First-principles data

NaBrCl4 in P4/mbm, No. 127 / r²SCAN, of the electrons alone, at long wavelengths / refr. index: 1.927 / optical birefringence: 0.366
kyawthuite (BiSbO4) in C2/c, No. 15, ε_biax = +1% in the (001) plane / DFT (PBEsol) (remark: without LO-TO splitting) / highest Γ-point phonon frequency: 734 cm-1 [experimental value: unstrained BiSbO4 (C2/c): highest zone-centre phonon = 783 cm⁻¹ (powder, Raman)]